First-principles data

SiO2 in Ima2 (+2.25% biaxial strain in the (100) plane, other dimensions held) was studied in DFT (r2SCAN) (remark: doubtful), where its harmonic mean of the directional hole effective masses equals 6.331 m_e.
zinc blende InP was studied in DFT-PBEsol, where its harmonic mean of the directional hole effective masses equals 0.111 m_e, its Hill-averaged shear modulus GH equals 32.27 GPa, its E_VRH equals 83.43 GPa, its single-crystal elastic constant C11 equals 94.84 GPa and its single-crystal elastic constant C12 equals 53.17 GPa. Experiment gives it a hole mass of 0.56 m_e (300 K), a shear modulus of 34 GPa, a Young's modulus of 92 GPa (zincblende, single crystal, 300 K, any direction within (111) plane, derived from measured elastic constants, ultrasound velocity), a C11 of 101.1 GPa and a C12 of 57.6 GPa (single crystal, 298 K).
TiBr3Cl in C2, no. 5 was studied in DFT (r2SCAN), where its harmonic mean of the directional hole effective masses equals 1.089 m_e.
Within DFT (r2SCAN), BaAg2S2 in I4/mmm, no. 139 is found to have a harmonic mean of the directional hole effective masses of 0.961 m_e.